tetragonal CsPb₂Br₅ (I4/mcm) | DFT (r2SCAN) | lattice constant a 8.527 Å | c lattice constant 15.536 Å [experiment: a = 8.493, c = 15.179 Å (layered tetragonal, single crystal, 300 K, single-crystal XRD)]
zirconium palladium antimonide (ZrPd₂Sb) (P6₃/mmc) | RPA@r²SCAN | formation energy per atom -0.77 eV per atom
Sr₂Ag₃Sn intermetallic (Pmc2₁) | DFT (r2SCAN) | ρ × λ (worst axis) 38.8 ×10⁻¹⁶ Ω m²
AlTaO4 (C2/m), W on Ta's site | hybrid DFT (HSE06) | ε(+/0) − Ev 3.78 eV | donor ionization energy (+/0) 1.96 eV | acceptor ionization energy (0/-) 5.43 eV
Cs3SbS4·H2O (P21/c) | r²SCAN+rVV10 | magnitude of CQ(O) 8.15 MHz | highest O NQR frequency 2.21 MHz
Na₃Sr₃SbP₂ (P-62m) | r²SCAN+rVV10 | conduction-band density-of-states effective mass 0.35 m₀ | effective DOS Nc (T = 300 K) 5.3e+18 cm⁻³ | E_CB2 − E_CB1 0.45 eV | effective mass of holes 0.62 m₀ | mdh* 1.0 m₀ | VB effective density of states at 300 K 2.5e+19 cm⁻³
AgLiCdSiSe₃S (P1) | DFT-PBEsol | calculated band gap 1.13 eV
Y4AuC2Sb (P-6m2) | hybrid DFT (HSE06) | calculated energy gap including spin-orbit interaction 0.00 eV